Calculated properties

We ran r2SCAN on potassium biselenite (KHSeO3) (P-1) and found that its static dielectric constant is 6.

We ran r2SCAN on the (10-11) surface of Zr2Nb4Mn7 (R-3m) and found that its surface energy σ is 2.0 J/m².

When ZnPd2 (Pnma) is calculated with phonons alone in r2SCAN, at 300 K, the r2SCAN electron mean free path at 300 K, including any spin-orbit correction is 31.9 nm and the resistivity due to electron-phonon scattering at 300 K is 5.95 uOhm cm.

When C6H7ClN2O2 (P-1) is calculated with r2SCAN+rVV10, the modulus of rigidity is 5.8 GPa, the elastic modulus is 15.9 GPa, the transverse contraction ratio is 0.36, the density is 1.58 g/cm^3, the bulk modulus of elasticity is 12.6 GPa and the elastic anisotropy index Aᵁ is 12.

We ran r2SCAN0 on beryllium orthosilicate (Be2SiO4) (R-3) and found that its C33 is 422 GPa, its C44 is 95.9 GPa and its C66 is 101 GPa. Measurements on Be2SiO4 (R-3) find a C33 of 391 GPa and a C44 of 91.4 GPa.

When V5O12 (C2) is calculated with r2SCAN+U and HSE06 (remark: signs depend on the cell's orientation), the piezoelectric coefficient e14 is 0.18 C m⁻², the piezoelectric coefficient e16 is -0.09 C m⁻², the piezoelectric coefficient e21 is 0.22 C m⁻², the piezoelectric coefficient e22 is -0.55 C m⁻², the piezoelectric coefficient e23 is -0.37 C m⁻² and the piezoelectric coefficient e25 is 0.05 C m⁻².

We ran HSEsol on PdNiBaP4 (I-4m2) (uniaxial [100] strain of -1%) and found that its electronic density of states near the Fermi level (within about 0.2 eV) is 0.232 states/eV per atom, its elastic strain energy is 0.503 meV/atom and its uniaxial tensile stress (negative in compression) is -0.648 GPa.

We ran HSE06 on Ir5Ta4Sb5 (I-4) and found that its ε∞ is 14.9, its refraction index is 3.86, its birefringence δ is 0.021, its reflectivity below the band gap is 0.346 and its electronic polarizability αe is 57.8 Å³ per formula unit.

When In4N3P (P3m1) is calculated with r2SCAN-L, the electronic density of states near the Fermi level (within about 0.2 eV) is 0.083 states/eV per atom.

We ran HSE06 on a Cu vacancy defect (VCu) in copper silver sulfide (AgCuS) (Pnma) and found that its acceptor level (1−/0) above Ev is 0.03 eV and its acceptor level (1−/0) below Ec is 1.19 eV.

We ran r2SCAN on NiNb2As (P21/m) and found that its stiffness matrix element C44 is 134 GPa, its stiffness matrix element C55 is 86.7 GPa, its stiffness matrix element C66 is 97.6 GPa, its stiffness matrix element C15 is -4.9 GPa, its stiffness matrix element C25 is -1.9 GPa and its stiffness matrix element C35 is 25.3 GPa.

We ran HSE06 on TiCr3K3O8 (R-3m) and found that its computed VBM–CBM gap is 3.9 eV.

When a Co atom occupying a Sn lattice site (CoSn) in chalcopyrite SnMgP2 is calculated with r2SCAN with HSE06 band edges, the donor level (0/1+) above Ev is 0.50 eV, the donor level (0/1+) below Ec is 1.59 eV, the acceptor level (1−/0) above Ev is 0.89 eV, the acceptor level (1−/0) below Ec is 1.21 eV, the double acceptor level (2−/1−) above Ev is 1.26 eV and the double acceptor level (2−/1−) below Ec is 0.83 eV.

When Am3U2O10 (C2/m) is calculated with HSE06, the computed direct gap Eg^dir is 0.36 eV.

When Nb3Sn (P4/mmm) is calculated with r2SCAN, the average volume per atom is 19 Å^3/atom. In the lab, Nb3Sn (Pm-3n) shows a volume of 18.64 Å³/atom (diffraction).

We ran r2SCAN+rVV10 on SrBa5S6 (C2/m) and found that its principal EFG component Vzz at the Sr site is -0.149 ×10²¹ V/m², its asymmetry parameter η of the Sr EFG tensor is 0.02, its Sr NQCC (absolute value) is 1.10 MHz and its highest nuclear quadrupole resonance frequency of strontium is 0.183 MHz.

We ran PBEsol on a slab model of the (010) surface of Rh2Sc7Se2 (film thickness ~14 Å, plane indexed on the ordered lattice, Ru replacing the outermost Rh atoms) and found that its electronic density of states near the Fermi level (within about 0.2 eV) is 0.875 states/eV per atom.

When AlCuNiNb (F-43m) is calculated with r2SCAN (remark: without LO-TO splitting), the ω_max(Γ) is 292 cm⁻¹.

When Cl on O's site in ε-Bi2O3 (Pccn) (site 8e at 0.13 0.06 0.83) is calculated with r2SCAN with HSE06 band edges, the 300 K emission peak width (FWHM) for capture of a VBM hole by the 0 charge state is 0.52 eV.

We ran HSE06 on SiPN3 (P21) and found that its computed direct gap Eg^dir is 5.90 eV.

We ran r2SCAN on CaPt2Sn2 (P21/m) and found that its total DOS at the Fermi energy calculated with SOC is 0.40 per eV per atom.

When the aluminum phosphide (110)/aluminum nitride (11-20) heterointerface is calculated with r2SCAN+rVV10 with HSE06 band edges, the valence band discontinuity ΔEv (positive if higher in AlP) is 1.48 eV and the conduction band discontinuity ΔEc (positive if higher in AlP) is -1.90 eV.

We ran r2SCAN on Sn6V6Zr (P6/mmm) and found that its per-atom electron population of the occupied Sn(5p) states is 2.9 and its centroid of the occupied Sn 5p PDOS (EF = 0) is -3.20 eV.

When RbI2 (I4/mmm) is calculated with r2SCAN+rVV10, the hole effective mass mh* in the (001) plane is 4.6 m_e and the c-axis hole mass mh,c is 0.31 m_e.

We ran r2SCAN on La2Ge3Si (Pmm2) and found that its shortest Ge–Si distance is 2.43 angstrom, its nearest-neighbour Ge–Ge distance is 2.52 angstrom, its shortest La–Ge distance is 3.23 angstrom and its shortest La–Si distance is 3.23 angstrom.

We ran r2SCAN+rVV10 shifted to the HSE06 gap on ZrNa2I6 (R-3) and found that its long-wavelength refractive index is 2.17, its ε∞ is 4.69, its optical constant n at 589 nm is 2.37, its Δn(λ → ∞) is 0.028, its birefringence at 589 nm is 0.061 and its threshold energy for direct absorption of 1 per micrometer is 2.73 eV.

When CoZnBiO5 (P21/c) is calculated with r2SCAN+U, the E_above_hull is 152 meV/atom, the density is 6.29 g/cm^3 and the E_form (SOC) is -1.083 eV atom⁻¹.

When Pt4RuW5 (P4/mmm) is calculated with r2SCAN, the principal EFG component Vzz at the Ru site is 1.20 ×10²¹ V/m², the asymmetry parameter η of the Ru EFG tensor is 0.00, the Ru NQCC (absolute value) is 13.3 MHz and the highest nuclear quadrupole resonance frequency of ruthenium is 4.00 MHz.

We ran HSE06 on O on S's site next to a vacancy of S in 2H-WS2 (P63/mmc) and found that its complex binding energy for Fermi energy at the valence band edge (isolated defects minus complex) is 0.04 eV, its complex binding energy for Fermi energy at mid-gap (isolated defects minus complex) is 0.04 eV, its complex binding energy for Fermi energy at the conduction band edge (isolated defects minus complex) is 0.05 eV and its complex binding energy for neutral defects (isolated defects minus complex) is 0.04 eV.

We ran r2SCAN on BiTa2O6F (Imma) and found that its density of states effective mass for electrons is 0.66 m_e, its effective density of states for electrons at T = 300 K is 1.3e+19 per cm³, its energy of the next conduction band above the lowest one is 0.59 eV, its effective mass of a hole (m*h) is 4.8 m_e, its mh* (DOS) is 8.4 m_e and its effective density of states in the valence band at 300 K is 6.1e+20 per cm³.

When PtLa3Te2 (I4/mmm) is calculated with r2SCAN+rVV10, the shortest La–Pt distance is 2.74 angstrom and the shortest La–Te distance is 3.25 angstrom.

When ZnPdRhHf (I-4m2) is calculated with r2SCAN, the density is 12.20 g/cm^3, the mean nearest-neighbor separation is 2.741 angstrom, the cell length a is 4.152 angstrom, the lattice constant c is 7.161 angstrom and the ⟨d⟩ from the Pd site to its 12 NNs is 2.806 angstrom.